Simulation summary

AlSbO4 (aluminium antimonate) in No. 65 by HSE06 → calculated minimum direct band gap 3.82 eV
LuScF6 in No. 225 by HSE06 → calculated minimum direct band gap 9.43 eV, density 3.86 g/cm^3
AgAuGa2O4 in No. 160 by HSE06 → calculated minimum direct band gap 2.68 eV
Sr3PbS4 in I4/mmm by HSE06 → calculated minimum direct band gap 2.37 eV, calculated electronic band gap E_g with SOC included 1.61 eV
Li2BaCaH6 in Fm-3m by HSE06 → calculated minimum direct band gap 2.82 eV
RhSbAs in P21/c by HSE06 → calculated minimum direct band gap 0.74 eV; vs measured: band gap = 0.4 eV (ceramic, 300 to 500 K, approximate thermal gap, sintered sample, resistivity vs temperature)
Bi2HgO4 in No. 12 by r²SCAN+rVV10 → calculated minimum direct band gap 2.74 eV
PbYCl5 in No. 14 by r²SCAN+rVV10 → calculated minimum direct band gap 4.54 eV
LiCoVO4 in Imma by r²SCAN+U → calculated minimum direct band gap 2.52 eV
FePdF5 in No. 2 by HSE06 → calculated minimum direct band gap 4.07 eV
GdSBr in P21/c by r²SCAN+D3 → calculated minimum direct band gap 2.73 eV
K2HAsO4 in No. 4 by HSE06 → calculated minimum direct band gap 5.75 eV
FeTiSbO6 in No. 102 by r²SCAN+U → calculated minimum direct band gap 2.16 eV
ordered W0.5Mo0.5Se2 in No. 160 by HSE06+D3 → calculated minimum direct band gap 1.93 eV, calculated electronic band gap E_g with SOC included 1.25 eV, density 8.34 g/cm^3, energy relative to competing phases 27 meV per atom; vs measured: W0.5Mo0.5Se2 (monolayer, P63/mmc): optical gap = 1.57 eV (monolayer, 300 K, photoluminescence); W0.5Mo0.5Se2 (alloy, P63/mmc): smallest direct gap = 1.6 eV (80 K, reflectance)
Sr2CuTaO6 in No. 87 by HSE06 → calculated minimum direct band gap 1.31 eV
LiZnVS4 in No. 82 by HSE06 → calculated minimum direct band gap 2.26 eV